DFT results

formula  space group  case  observed  theory  remark  result
NiSbF  Pmn21  Mössbauer hyperfine parameters of 121Sb  -  r2SCAN meta-GGA  -  Sb Mössbauer shift δ (w.r.t. InSb) -1.75 mm/s; e²qQ for Sb 14.46 mm/s; V_zz(Sb) -33.0 ×10²¹ V/m²; EFG asymmetry (Sb) 0.42
ordered InSb0.25P0.75  P-43m  -  -  PET-OMAD-S (machine-learned potential)  -  formation energy -0.1 eV per atom
K2PtBr4  P4/mmm  -  -  r2SCAN and r2SCAN+rVV10  -  electronic part of the relative permittivity (ε_el) 3.02; phonon contribution to the static permittivity 2.00; RI 1.74; Δn 0.184; sub-gap reflectivity R 0.073; electronic polarisability 21.9 Å³ per formula unit
PtAuNiGa  P4/nmm  periodic 1/1 multilayer  -  HSE06 hybrid DFT  doubtful: it includes the strain energy of another functional's geometry  formation energy -0.3 eV per atom
Cs2PbSbH  P21/m  -  -  GGA-PBEsol  -  minimum optical phonon frequency ω_min at the Γ point (imaginary modes negative) 18.32 cm⁻¹
norsethite BaMg(CO3)2  R-3c  electrons in the conduction band  -  HSE06 + spin-orbit coupling  -  thermopower at 300 K for a doping level of 1e+18 cm⁻³ -497 μV K⁻¹; thermopower at 300 K for a doping level of 1e+19 cm⁻³ -302 μV K⁻¹; thermopower at 300 K for a doping level of 1e+20 cm⁻³ -136 μV K⁻¹; thermopower at 300 K for a doping level of 1e+21 cm⁻³ -42 μV K⁻¹
kagome-staircase Ni3V2O8  -  -  bulk modulus 143 GPa (powder, high-pressure X-ray diffraction to 7.6 GPa)  revPBE+D3  D3 may have made this false  bulk modulus B 142 GPa
KNbBr6  F-43m  -  -  r2SCAN+rVV10 shifted to the HSE06 gap  -  refractive index in the long-wavelength limit 2.18; electronic part of the relative permittivity (ε_el) 4.75; refractive index at 589 nm 2.57; absorption threshold for vertical transitions at α = 1 μm⁻¹ 2.27 eV; calculated energy difference ΔE (absorption onset minus band gap) 0.11 eV; absorption threshold for vertical transitions at α = 10 μm⁻¹ 2.65 eV
CuAlSeS  I212121  Mg on Cu's site  -  HSE06 hybrid DFT  -  charge-state transition level (+1/−1) referenced to the VBM 2.43 eV; charge-state transition level (+1/−1) under the CBM 0.20 eV
Y2CI2  R-3m  freestanding sheet, 2-layer  -  r2SCAN+D3(BJ)  -  effective mass of electrons 0.36 m_0
alpha-Al2O3  R-3c  nearest-neighbor Ge_Al–F_O pair  -  HSE06 hybrid DFT  -  metastable charge-state transition level (−1/−2) referenced to the VBM 7.20 eV; metastable charge-state transition level (−1/−2) under the CBM 0.91 eV
NbAs  Cmcm  -  -  r2SCAN meta-GGA  -  free-carrier plasma frequency 3.26 eV; v_F,rms 4.13 ×10⁵ m/s; product of electrical resistivity ρ and carrier mean free path λ 20.4 ×10⁻¹⁶ Ω m²; smallest intraband plasma frequency 3.00 eV; ħω_p (max) 3.48 eV; product of bulk resistivity and mean free path (ρ_0λ) along the optimal axis 20.0 ×10⁻¹⁶ Ω m²
β-BiTaO4  -  point defect Ni_Bi (site 2 of 2), 12.5% Ni substitution  -  PBEsol+DMFT  -  highest long-lived on-site d-electron moment in the paramagnetic (PM) phase 1.076 Bohr magnetons; largest instantaneous d-shell magnetic moment 1.367 Bohr magnetons
Pnma GeSe(100) on Fm-3m BaSe(100)  -  -  -  r2SCAN+rVV10  -  work of separation (WoS) 0.538 J/m2; shortest interatomic distance across the interface 2.94 Å; interface dipole barrier 0.836 eV
HfTi2S3  P-62c  -  -  PET-OMAD-S (machine-learned potential)  -  modulus of rigidity (Hill average) 102.7 GPa; Young's modulus (Voigt–Reuss–Hill average) 249.4 GPa; frequency of the highest optical mode at Γ in the computed cell 381.7 cm⁻¹; ΔE_mix vs. P-6m2 TiS and P-6m2 HfS 22.54 meV atom⁻¹; Hill-averaged Poisson ratio 0.214; longitudinal sound speed in the polycrystalline material 6.469 km/s
Hf2AuAl  Amm2  -  -  r2SCAN meta-GGA  -  V_zz(Al) 2.81 ×10²¹ V/m²; EFG asymmetry (Al) 0.16; magnitude of the Al quadrupole coupling constant 9.96 MHz; position of the highest-frequency peak in the aluminum NQR spectrum 2.97 MHz
NdRhO3(100) with a BP(110) overlayer  -  -  -  r2SCAN+rVV10  -  work of separation (WoS) 3.27 J/m2; shortest interatomic distance across the interface 1.42 Å; interface dipole barrier 1.17 eV
Nb2PtAl3(10-10)  P63/mmc  4.5 Å thick film  -  PET-MAD-S 1.6 (machine-learned potential)  -  surface energy per unit area 2.1 J/m2
RhSi/AlP(001) contact  -  -  -  r2SCAN with HSE06 band edges  this method failed a lab check: a barrier's change between two contacts on one III–V crystal; this method failed a lab check: a barrier's change between two nitrides or other such compounds on Si or Ge  barrier height Φ_Bn 0.90 eV; barrier height Φ_Bp 1.36 eV
AgMg8Cd7Te16(100)  P1  slab: large  -  BEEF-vdW, on RPBE's structures  -  energy of adsorption E_ad of chlorine at the BEEF-vdW level -0.56 eV
TlSbF6  C2/m  -  -  GGA-PBEsol  -  formation energy -2.2 eV per atom
Zr5O2  C2/c  -  -  r2SCAN meta-GGA  -  λ⟨ω²⟩ (r2SCAN) 177 meV²; logarithmic average phonon frequency ω_log in r2SCAN 19.8 meV
FeCo3Ni4  R3m  -  -  PET-OMat-S (machine-learned potential)  -  atomic volume 11 Å³ per atom
Sr3Ta2O8  C2/c  -  -  r2SCAN meta-GGA  -  lattice thermal conductivity along the most conductive direction at 300 K (BTE, r2SCAN) 4.46 W m-1 K-1
ilmenite-type MgGeO3  R-3  point defect Mg_i, under the most favorable growth conditions for the defect  -  r2SCAN with HSE06 band edges  -  formation energy ΔE_f with the Fermi level at the center of the bandgap 2.04 eV
SrAg2SnS4  I222  holes  -  r2SCAN + spin-orbit coupling  The undoped crystal's own electrons and holes change the coefficient by 10 μV/K or more up to 10¹⁸ per cm³ at 600 K and up to 10¹⁹ at 900 K, and the second set's often at heavier doping and lower temperature too. Those values hang on the gap, and on giving electrons and holes the same relaxation time. r2SCAN usually makes a gap too narrow. HSE06 gives these bands a gap of 1.11 eV  thermopower at 300 K for a doping level of 1e+18 cm⁻³ 402 μV K⁻¹; thermopower at 300 K for a doping level of 1e+19 cm⁻³ 212 μV K⁻¹; thermopower at 300 K for a doping level of 1e+20 cm⁻³ 69 μV K⁻¹
Ba6RhPtAg  P-31c  -  -  r2SCAN meta-GGA  -  Ba 5p PDOS per atom integrated over occupied states 6.0; occupied Ba 5p band centre relative to E_F -14.18 eV; Rh 4d PDOS per atom integrated over occupied states 9.1; occupied Rh 4d band centre relative to E_F -1.75 eV; Pt 5d PDOS per atom integrated over occupied states 9.5; occupied Pt 5d band centre relative to E_F -2.99 eV
MoTe2/PtSTe van der Waals heterostructure  -  -  -  r2SCAN+rVV10  -  areal binding energy 15.7 meV Å⁻²; vertical distance between the layers 3.88 Å; interfacial dipole step ΔV 0.00877 eV
Rb3MgNi2F9  P-3m1  -  -  r2SCAN+U  -  calculated E_g 5.3 eV
AuTeBr8  P-1  -  -  r2SCAN+rVV10  -  elastic constant C24 2.4 GPa; elastic constant C25 0.2 GPa; elastic constant C26 -2.0 GPa; elastic constant C34 1.3 GPa; elastic constant C35 0.2 GPa; elastic constant C36 0.5 GPa
CsNiO2  P-1  -  -  r2SCAN+U  -  largest atomic magnetic moment 0.93 Bohr magnetons; μ_0M 0.00 T; E(lowest non-FM order) − E(FM) -17 meV per magnetic atom
Cu0.746Al0.254  Fm-3m  random mixed crystal  -  r2SCAN meta-GGA  -  formation energy -0.1 eV per atom